First-principles data

hybrid DFT (HSE06) run on BaPtInSn2 (space group Imm2, #44) finished: volume per atom = 27.0 Å³/atom
SevenNet-l3i5 (machine-learned potential) run on SnPbSi (space group P3m1, #156) (remark: doubtful: it relaxed to a cell whose proportions differ from the given one's by over 8%) finished: volume per atom = 33.3 Å³/atom
DFT (r2SCAN) run on CoPdNi2Si4 (space group Pm), +1.5% biaxial strain in the (001) plane finished: volume per atom = 12.7 Å³/atom
r2SCAN+rVV10 run on CsPu2Cl6 (space group C2/m, #12) finished: volume per atom = 36.7 Å³/atom
PET-OMat-S (machine-learned potential) run on SrSbBiO6 (space group P312, #149) finished: volume per atom = 15.9 Å³/atom
HSE06+D3 run on 2H beta-GaSe, -1% uniaxial strain along [11-20] finished: volume per atom = 25.0 Å³/atom [measured: unstrained GaSe (P63/mmc): volume 24.13 Å³/atom (diffraction)]
DFT (r2SCAN) run on La3ScMg2 (space group P4/mmm) finished: volume per atom = 31.5 Å³/atom
MACE-MPA-0 (machine-learned potential) run on HfNiSiAs (space group P4/nmm, #129) finished: volume per atom = 15.6 Å³/atom
r2SCAN+D3(BJ) run on rhombohedral Bi2Se3, -1.2% uniaxial strain along [11-20] finished: volume per atom = 28.9 Å³/atom [measured: unstrained Bi2Se3 (R-3m): volume 28.38 Å³/atom (diffraction)]
N12 run on Ti2SeS (space group P-6m2, #187), 3 + 3 superlattice finished: volume per atom = 15.0 Å³/atom
SevenNet-0 (machine-learned potential) run on CsKNbVN4 (space group Pmm2, #25), 2 + 2 superlattice finished: volume per atom = 20.1 Å³/atom
DFT (LDA) run on NbWGe2Si2 (space group C2/m, #12), +0.8% biaxial strain in the (001) plane finished: volume per atom = 14.6 Å³/atom